Computed values

CuGeSbO$_{5}$ (C2/c) by r2SCAN shifted to the HSE06 gap → long-wavelength index of refraction 2.74, ion-clamped dielectric constant 7.51, real refractive index (589 nm) 1.68, long-wavelength refractive-index anisotropy 0.923, birefringence at a wavelength of 589 nm 0.520, photon energy hν at the 1 per micron onset of direct absorption 0.86 eV
Hg$_{3}$ZrS$_{2}$Cl$_{6}$ (P2$_{1}$/c) by r2SCAN+rVV10 → specific heat c$_{v}$ at 298 K 0.289 J/(g K)
CaLuSi2 (Pmma), (001) surface by r2SCAN → surface energy σ 0.54 J/m2
MnAlPa$_{2}$O$_{8}$ (C2/m) by r2SCAN shifted to the HSE06 gap → b-axis refractive index at 589 nm 2.10, refractive index n for 589 nm light polarised at 40° to the c axis 2.13, refractive index n at 45° from [100] (λ = 589 nm) 2.28
Al$_{4}$(P$_{2}$S$_{6}$)$_{3}$ (C2), n-type conduction by HSE06+SOC → thermoelectric power (TEP) at 600 K with doping of 1e+18 per cubic centimetre -647 μV/K, thermoelectric power (TEP) at 600 K with doping of 1e+19 per cubic centimetre -450 μV/K, thermoelectric power (TEP) at 600 K with doping of 1e+20 per cubic centimetre -256 μV/K, thermoelectric power (TEP) at 600 K with doping of 1e+21 per cubic centimetre -92 μV/K
Ti5MoCo4 (P4/mmm), -0.75% biaxial strain in the (110) plane by r2SCAN → V/N 13.3 Å^3/atom
LaTe (lanthanum monotelluride) (P6$_{3}$/mmc) by r2SCAN+rVV10 → average Bader volume per La atom 25.4 Å^3, average Bader volume per Te atom 43.6 Å^3
amorphous Ge$_{32}$P$_{12}$Te$_{18}$S$_{38}$ (at.%) by r2SCAN+rVV10 (remark: a learned potential made the glass) → density 3.76 g/cm³
VFeF$_{6}$ (R-3), +1% biaxial strain in the (0001) plane by optB88-vdW → magnetization M 0.38 μB per atom
Rb$_{2}$AgCdBr$_{5}$ (Cmc2$_{1}$) by r2SCAN+rVV10 → hull distance 22 meV per atom, cohesive energy E$_{c}$ 2.84 eV per atom, density 4.60 g/cm³
RbAg$_{2}$Br$_{6}$ (C2/m) by r2SCAN+rVV10 → electric field gradient (EFG) V$_{zz}$ at rubidium nuclei 2.95 ×10²¹ V/m², EFG asymmetry parameter η at the Rb site 0.32, Rb quadrupolar coupling constant C$_{Q}$ (absolute value) 9.51 MHz, maximum rubidium nuclear quadrupole resonance (NQR) frequency 4.83 MHz, electric field gradient (EFG) V$_{zz}$ at silver nuclei -7.12 ×10²¹ V/m², EFG asymmetry parameter η at the Ag site 0.30
CaWO4 (P2/c), -1.6% biaxial strain in the (100) plane by r2SCAN → V/N 12.5 Å^3/atom [measured: unstrained CaWO4 (I41/a): volume = 13.02 Å³/atom (298 K, diffraction)]
6H SiC(0001)B/cubic CoCr$_{2}$O$_{4}$(111) interface by r2SCAN+rVV10 with HSE06 band edges → band offset VBM(SiC) − VBM(CoCr$_{2}$O$_{4}$) 1.00 eV, band offset CBM(SiC) − CBM(CoCr$_{2}$O$_{4}$) 0.07 eV
Nb3N2 (R-3c) by r2SCAN → ε$_{2}$ at 3 eV excluding the intraband (Drude) term 16, ε$_{2}$ at 5 eV excluding the intraband (Drude) term 9.3
BaFe2(P2O7)F2 (Pmmn) by r2SCAN+U → mean Ba on-site force constant 95 N/m, mean Fe on-site force constant 163 N/m, mean P on-site force constant 1036 N/m, mean O on-site force constant 368 N/m, mean F on-site force constant 54 N/m
C$_{4}$BiSbO$_{6}$ (Cm) by G0W0+BSE → E$_{b}$^exc of the direct-exciton ground state 1.441 eV, n$_{BSE}$(589 nm) 2.068
Ba$_{5}$Nb$_{2}$O$_{9}$(O$_{2}$) (C2/c) by r2SCAN → bulk-to-shear modulus ratio 2.15, longitudinal sound velocity v$_{L}$ 4.75 km s⁻¹, S-wave velocity V$_{S}$ 2.54 km s⁻¹, v$_{m}$ 2.84 km s⁻¹, Debye temperature 334 K, minimum lattice contribution to the thermal conductivity 0.85 W/m-K
Cd$_{2}$Zn$_{4}$S$_{2}$Te$_{3}$Se (C2) by HSE06 → V/N 24.0 Å^3/atom
Lu$_{2}$Mg$_{3}$O$_{6}$ (C2/m) by r2SCAN → magnetization M 0.00 μB per atom
Ba$_{2}$RhOF$_{6}$ (Cc) by r2SCAN → electric field gradient (EFG) V$_{zz}$ at rhodium nuclei 12.2 ×10²¹ V/m², EFG asymmetry parameter η at the Rh site 0.66, electric field gradient (EFG) V$_{zz}$ at oxygen nuclei -7.94 ×10²¹ V/m², EFG asymmetry parameter η at the O site 0.42, O quadrupolar coupling constant C$_{Q}$ (absolute value) 4.92 MHz, maximum oxygen nuclear quadrupole resonance (NQR) frequency 1.43 MHz
amorphous Sb22Ge19Te59 by r2SCAN with HSE06's shift (remark: a learned potential made the glass) → optical constant n at 1550 nm 5.019
C11H16N2O2S (P-1) by r2SCAN+rVV10 → electron effective mass m$_{e}$* (9° off the b-axis) 1.9 m_e, effective mass m$_{n}$* for electrons 6° away from the c axis 8.7 m_e
EuRu$_{2}$Ge$_{2}$ (I4/mmm) by r2SCAN → free-carrier plasma frequency 2.92 eV, Fermi-surface rms average of v$_{F}$ 2.96 ×10⁵ m/s, resistivity–mean free path product (ρλ) 19.7 ×10⁻¹⁶ Ω m², lowest plasma frequency ω$_{p}$ 2.89 eV, Drude plasma energy (maximum over directions) 2.93 eV, ρλ along the most favorable axis 19.1 ×10⁻¹⁶ Ω m²
Ca$_{9}$In$_{4}$N (I4/m) by r2SCAN → shear modulus of elasticity 12.7 GPa, elastic modulus (E) 33.6 GPa, Poisson's ratio σ 0.32, density 3.33 g/cm³, bulk modulus (K) 32.0 GPa, universal elastic anisotropy index 5.3